According to hybrid DFT (HSE06), orthorhombic CuHg2AlTe4 (space group Pmn2_1) (-3% uniaxial deformation along [100]) has a strong-absorption onset (α = 10 μm⁻¹) of 2.221 eV, a reflectance at 589 nm of 31.91 %, a real part of the complex refractive index at 589 nm of 3.556, an optical constant k at λ = 589 nm of 0.363, a real part of the complex refractive index at 193 nm of 1.849 and an optical constant k at λ = 193 nm of 2.300. According to HSE06 + SOC, negative charge carriers (e⁻) in orthorhombic CaSc2O4 (space group Cmcm) has a S (900 K, doping 1e+18 cm⁻³) of -628 uV/K, a S (900 K, doping 1e+19 cm⁻³) of -430 uV/K, a S (900 K, doping 1e+20 cm⁻³) of -238 uV/K and a S (900 K, doping 1e+21 cm⁻³) of -85 uV/K. According to DFT (r2SCAN), a (311) slab of cubic In2Ti2O7 (space group Fd-3m) (remark: perhaps lowered by a distortion) has a surface energy per unit area of 1.12 J m⁻². According to DFT (r2SCAN), orthorhombic Y3Sc4Ir4 (space group Immm) has a density of electronic states at ε_F of 0.56 per eV per atom. At the DFT (r2SCAN) level, orthorhombic La3AlGe (space group Fmmm) shows a V/N of 28.6 Å³/atom. According to DFT (r2SCAN), TiCu6Zn (space group C2/m) has a wavelength at the reflectance minimum of 700 nm and a reflectivity at the bottom of the spectral dip of 57 %. According to r2SCAN+rVV10, trigonal W2Mo2SeTe7 (space group P3m1) has a V/N of 25.1 Å³/atom. According to DFT (r2SCAN), Ge–Sb–Te–Se glass (26 at.% Ge, 29 at.% Sb, 40 at.% Te and 5 at.% Se) (remark: a learned potential made the glass) has a dielectric constant κ (static) of 34.563. According to r2SCAN+rVV10, monoclinic KBa3SbTe2 (space group Cc) has a crystallographic density D_x of 4.87 g/cc, an E_hull (compound itself excluded from the hull) of 22 meV per atom and a cohesion energy of 3.83 eV/atom. According to HSEsol, tetragonal Ta2Pt (space group I4/mcm) has a computed band-gap energy of 0.00 eV. At the DFT (r2SCAN) level, tetragonal ScRh4In3 (space group I4/mmm) shows an interband ε_2 at 3 eV of 13 and an interband ε_2 at 5 eV of 10. According to DFT (r2SCAN), tetragonal Ir2HfGa (space group I4/mmm) has an E_form of -0.88 eV/atom. According to DFT (r2SCAN), tetragonal Mg4Ag (space group I4/mmm) has a reflectivity (450 nm) of 89 %, a reflectivity (550 nm) of 87 %, a reflectivity (633 nm) of 86 % and a reflectivity (650 nm) of 85 %. At the r2SCAN+rVV10 level, Hf-Si-O-N glass (cation ratio Hf:Si = 73:27, N/(N+O) = 0.48) (remark: a learned potential made the glass) shows a harmonic heat capacity at 100 K of 0.117 J/g·K, a harmonic heat capacity at 150 K of 0.173 J/g·K, a harmonic heat capacity at 200 K of 0.219 J/g·K, a harmonic heat capacity at 250 K of 0.255 J/g·K, a harmonic heat capacity at 300 K of 0.283 J/g·K and a harmonic heat capacity at 400 K of 0.322 J/g·K. According to r2SCAN+rVV10, monoclinic WReON3H2 (space group Pm) has an E_form of -0.75 eV/atom. At the DFT (PBEsol) level, hexagonal Lu3NiGa2Mg3 (space group P-62m) (remark: doubtful) shows a density of states within about 0.2 eV of the Fermi energy of 0.583 states/eV per atom. At the r2SCAN+rVV10 level, triclinic C13H21NO2 (space group P-1) shows an effective mass of holes at 6° to the a-axis of 3.8 m_0 and an effective mass of holes at 7° to the b-axis of 26 m_0. At the r2SCAN+rVV10 level, P6_3/mcm Sc5Si3(10-10) deposited on Pm-3m VIr3(100) shows an ideal work of separation (W_sep) of 5.10 J m⁻², a shortest nearest-neighbor distance across the interface of 2.31 Å and a work function difference (film minus the substrate) of -0.53 eV. At the hybrid DFT (HSE06) level, Se vacancy in MgCdSe2 (space group P3m1) (site 1a at 0 0 0.63) shows a (2+/0) thermodynamic transition level above the valence band edge of 1.25 eV and a (2+/0) thermodynamic transition level below the conduction band edge of 1.12 eV. According to hybrid DFT (HSE06), Ca substituting for K (10-fold site) in K5PdO2Br (space group P4/mmm) (1 in 20) (remark: doubtful) has a cell spin magnetic moment of 0.500 μB and a largest atomic spin magnetic moment of 0.023 μB. According to hybrid DFT (HSE06), a (101) slab of tetragonal BaCdSbF (space group P4/nmm) (terminated by Ba over CdF, from the bulk band edges) has a surface ionization potential of 2.79 eV. At the DFT (r2SCAN) level, tetragonal Sr4Al6CrO16 (space group I-4m2) shows an Al 3p orbital occupancy per atom of 0.7, a band center ε_3p − E_VBM of occupied Al states of -2.94 eV, a Cr 3d orbital occupancy per atom of 3.9, a band center ε_3d − E_VBM of occupied Cr states of -3.70 eV, an O 2p orbital occupancy per atom of 5.2 and a band center ε_2p − E_VBM of occupied O states of -1.99 eV. At the DFT (r2SCAN) level, double perovskite Ba2CaReO6 (space group Fm-3m) shows a density of electronic states at ε_F of 0.35 per eV per atom. According to DFT (r2SCAN), orthorhombic La2CoPtGe4 (space group Amm2) has a stiffness matrix element C44 of 57.8 GPa, a stiffness matrix element C55 of 58.9 GPa and a stiffness matrix element C66 of 41.2 GPa. According to HSE06 + SOC, holes in Ca5GeSe6 (space group C2/m) has a S (600 K, doping 1e+18 cm⁻³) of 723 uV/K, a S (600 K, doping 1e+19 cm⁻³) of 525 uV/K, a S (600 K, doping 1e+20 cm⁻³) of 328 uV/K and a S (600 K, doping 1e+21 cm⁻³) of 141 uV/K. At the DFT (r2SCAN) level, rhombohedral Co3Sn2S2 (space group R-3m) shows a wavelength at the reflectance minimum of 670 nm and a reflectivity at the bottom of the spectral dip of 42 %. According to DFT (r2SCAN), a random mixed crystal of Mn5Si2.25Ge0.75 (space group P6_3/mcm) has an E_form of -0.33 eV/atom. At the r2SCAN+rVV10 level, tetragonal TlICl (space group I4/mmm) shows a principal EFG component V_zz at the Tl site of -2.18 ×10²¹ V/m², a η_Q(Tl) of 0.00, a principal EFG component V_zz at the I site of 126 ×10²¹ V/m², a η_Q(I) of 0.00, a modulus of the iodine nuclear quadrupole coupling e²Qq/h of 2095 MHz and a highest ν_NQR(I) of 629 MHz. According to DFT (r2SCAN), Nd2S3 (space group Pnma) has a crystallographic density D_x of 5.34 g/cc and an E_hull (compound itself excluded from the hull) of -53 meV per atom. In the lab, it shows a density of 5.46 g/cm³ (orthorhombic, 298 K). According to r2SCAN shifted to the HSE06 gap + SOC, orthorhombic RbPb2LaCl8 (space group Pmmm) has a refractive index along the a axis at 589 nm of 2.01, a refractive index along the b axis at 589 nm of 2.02 and a refractive index for 589 nm light polarised parallel to the c-axis of 2.02. According to HSE06+D3, monoclinic C4H12CuN2O4 (space group P2_1/c) (pressurized to 0.5 GPa) (remark: doubtful: two programs disagree under rVV10) has a cell length c of 7.131 Å. Measurements on C4H12CuN2O4 (P21/c) find a = 5.452, b = 10.22, c = 7.518 Å (single crystal, 295 K, single-crystal X-ray diffraction, on the paper's own axes). According to hybrid DFT (HSE06), Sn on In's site in Ba3In2O6 (space group I4/mmm) has a (+/0) thermodynamic transition level above the valence band edge of 2.09 eV and a donor ionization energy (+/0) of 0.01 eV.